Simulation summary

Task: estimate the DFT-PBEsol result for AlGa2PN2 (space group I-4m2).
Answer: lowest optical phonon frequency at Γ (imaginary shown as negative) 114.1 cm^-1

As measured, PbO (P4/nmm) has a volume of 19.68 Å³/atom (77 K, diffraction).
Q: What does DFT-r2SCAN give for PbO (space group P4/nmm)?
A: The cell volume per atom is 21.3 A^3/atom.

Task: estimate the PBEsol with the coupling to phonons result for HfIrSi (space group Pnma).
Answer: Sommerfeld constant γ 7.44 mJ/(mol K²)

Task: estimate the DFT-r2SCAN result for AlNaF4 (space group Pnc2).
Answer: D_calc 3.05 g/cc, decomposition energy (negative if stable) 23 meV/atom and cohesive energy E_c 4.95 eV atom⁻¹

Task: estimate the r2SCAN+rVV10 result for Rb2BaMo2O8 (space group R-3m).
Answer: shear elastic modulus 17 GPa and Young's modulus E 46 GPa

Q: What does r2SCAN with the coupling to phonons give for Li2Ti3Ag4Cd (space group P4/mmm)?
A: The electronic heat capacity coefficient γ_el (r2SCAN functional) is 19.36 mJ/(mol K²).

Q: What does PBE+D3(BJ) give for cubic SrCl2?
A: The lowest optical phonon frequency at Γ (imaginary shown as negative) is 138.9 cm^-1.

Task: estimate the an optimally tuned hybrid with spin-orbit coupling result for Zn2MgO3 (space group R3m).
Answer: calculated E_g,dir − E_g,fund (OT hybrid functional) 0.00 eV, tuned fraction of short-range exact exchange 33.4 % and spread of the Wannier function used for tuning 0.88 Å²

Task: estimate the DFT-r2SCAN result for VNbF6 (space group P-1).
Answer: ΔE_f -3.20 eV atom⁻¹

Task: estimate the DFT-r2SCAN result for CuCeCsS3 (space group Cmcm) (remark: without LO-TO splitting).
Answer: top zone-centre optical mode 320 cm^-1

Task: estimate the DFT-PBEsol result for the (100) facet of Ni3Fe2 (space group C2/m) (film 3.6 angstroms in thickness).
Answer: density of states N(E) averaged over approximately E_F ± 0.2 eV 1.181 states/eV per atom, spin polarization near the Fermi level -70.87 % and largest atomic spin magnetic moment 2.852 μB

Task: estimate the EAM (force field) result for CuAg3Co2 (space group P2/m).
Answer: Hill shear modulus 24.59 GPa, E_Hill 69.53 GPa, Poisson's ratio from the Hill-averaged bulk and shear moduli 0.414, aggregate compressional wave velocity V_P 4.163 km/s, polycrystalline transverse sound velocity 1.596 km/s and Debye temperature derived from elastic moduli 221.1 K

Task: estimate the DFT-r2SCAN result for RaGe2 (space group I4_1/amd).
Answer: cell volume per atom 30.3 A^3/atom

Q: What does r2SCAN+U give for MnPdF4 (space group Cmmm)?
A: The calculated minimum vertical gap between the valence and conduction bands is 1.16 eV.

Task: estimate the DFT-r2SCAN result for GaCo3NbHf (space group R3m).
Answer: cell volume per atom 14.1 A^3/atom

Q: What does HSE06@PBE give for PtK2C2 (space group P-3m1) ([11-20]–[1-100] shear strain: +1.8%)?
A: The calculated smallest valence-to-conduction band gap at the same k-point is 1.674 eV.

Q: What does DFT-r2SCAN give for Ca3BC2H (space group P4/mmm)?
A: The ΔE_f is -0.27 eV atom⁻¹.

Q: What does DFT (LDA) give for a sheet of TiS2 (two layers, turned 180°, S over S)?
A: The density of states N(E) averaged over approximately E_F ± 0.2 eV is 0.162 states/eV per atom.

Task: estimate the DFT-r2SCAN result for TiB2 (space group P6/mmm) (fixed ZrB2 cell) (remark: doubtful).
Answer: intraband plasma energy for polarisation parallel to the c axis 3.355 eV

Q: What does DFT-HSE06 give for BiSbI2 (space group C2/m)?
A: The calculated minimum vertical gap between the valence and conduction bands is 1.29 eV.

Q: What does WC give for VTi2B6 (space group R-3m)?
A: The calculated VBM–CBM gap is 0.00 eV.

Task: estimate the PET-MAD-S 1.6 (machine-learned potential) result for Ta3MoC2 (space group P3m1) (remark: without LO-TO splitting).
Answer: top zone-centre optical mode 630 cm^-1

Task: estimate the DFT-r2SCAN result for Li3ScIrO6 (space group C2).
Answer: D_calc 5.37 g/cc, decomposition energy (negative if stable) 71 meV/atom and cohesive energy E_c 5.02 eV atom⁻¹

Task: estimate the DFT-r2SCAN result for Th2CaCN2 (space group P-3m1).
Answer: ΔE_f -1.20 eV atom⁻¹